Computed values

## Be₂ZrC₂ (No. 164)
r2SCAN+rVV10 results
calculated bandgap energy: 0.00 eV

## (010)-oriented NiTiGe₂ surface (No. 31), 11.5 Å thick layer
r²SCAN results
electron work function: 4.09 eV

## Ni₃LaB₂ (No. 191)
r²SCAN results
K0: 180 GPa

## rock-salt rubidium fluoride, under 3 GPa pressure
GGA-PBE results
calculated lowest direct bandgap: 6.002 eV
measured: RbF (Fm-3m) at ambient pressure: band gap 10.4 eV

## rock-salt barium telluride, -1% (001) biaxial strain
HSEsol results
calculated bandgap energy: 2.14 eV

## SrZrF5 (C2/c)
r²SCAN results
highest magnetic moment on any atom: 0.31 μ_B
μ_0M_s: 0.00 T
FM stabilisation energy against the most favourable competing order: -58 meV per magnetic atom

## Pd₃YB₂ (No. 191)
GGA-PBE results
μ_0M_s: 0.00 T
absolute value of the spin polarization at EF: 0.0 %

## wurtzite boron phosphide, under 8 GPa pressure
GGA-PBEsol results
reciprocal of the direction-averaged inverse hole effective mass: 0.367 m_0
Hill-averaged shear modulus GH: 172.8 GPa
VRH Young's modulus: 402.2 GPa
elastic modulus C11: 458.2 GPa
elastic modulus C12: 86.67 GPa
measured: BP (F-43m) at ambient pressure: shear modulus 136 GPa, Young's modulus 362 GPa (polycrystal, nanoindentation)

## rock-salt rubidium bromide (No. 225)
PET-OMAD-S (machine-learned potential) results
K0: 12 GPa
measured: bulk modulus 13.4 GPa (single crystal, 300 K, derived from single-crystal elastic constants)

## Au₂CsF₇ (No. 64)
r²SCAN results
calculated density: 6.19 g/cm³
energy relative to competing phases: 81 meV/atom
cohesive energy (E_coh): 2.93 eV atom⁻¹

## CdI2-type cobalt dioxide, two-dimensional crystal, 3-layer slab
vdW-DF-cx results
remark: doubtful
energy of cleavage: 0.53 J/m²

## lead magnesium tungstate (No. 225)
HSE results
calculated minimum direct band gap: 3.84 eV
calculated density: 9.45 g/cm³
energy relative to competing phases: 44 meV/atom
measured: Pb2MgWO6 (C2221): density 9190 kg/m³

## Hf₂NBr₂ (No. 164)
r2SCAN+rVV10 results
magnetic moment per atom: 0.00 Bohr magnetons per atom

## LiGaSi (F-43m), on the lattice of LiAlSi
HSE results
calculated bandgap energy: 0.74 eV

## Mn₂Bi₂Cs₉Cl₇ (No. 139)
r2SCAN+rVV10 results
calculated density: 4.08 g/cm³
energy relative to competing phases: 35 meV/atom
cohesive energy (E_coh): 3.13 eV atom⁻¹

## cesium tetrafluoroborate (No. 186)
HSE results
calculated bandgap energy: 9.29 eV

## Gd2Mn2I (P-6m2)
r2SCAN+rVV10 results
cell volume per atom: 25.0 Å^3/atom

## stishovite (SiO2) (P42/mnm)
r2SCAN, averaged at 300 K results
average hole effective mass: 1.30 m_0

## GdBrCl (No. 160)
r2SCAN+rVV10 results
remark: the magnetic order is undecided
FM stabilisation energy against the most favourable competing order: 1 meV per magnetic atom

## 2H-Si₀.₅Ge₀.₅, V_Si⁰, 36-atom host supercell, Ge-rich regime
r²SCAN results
defect formation energy: 2.94 eV

## cubic Laves phase Ir₂La
PBEsol with the coupling to phonons results
linear specific heat coefficient: 2.60 mJ/(mol K²)

## RhLiH₂ (No. 123)
r²SCAN results
heat of formation: -0.32 eV atom⁻¹

## Pd₂Y₂Sm (No. 148), Hᵢ
r²SCAN results
remark: 4f moments left out
Eb of one added H atom: 1.09 eV
volume change on inserting one H atom: -0.2 Å^3
Δμ_tot of the cell upon incorporation of a single H atom: 0.00 μ_B

## double perovskite MoZnBa₂O₆
GGA-PBE results
one-third of the trace of the high-frequency dielectric tensor: 5.306
orientationally averaged refractive index in the long-wavelength limit: 2.303
refractive index difference ne − no: 0.000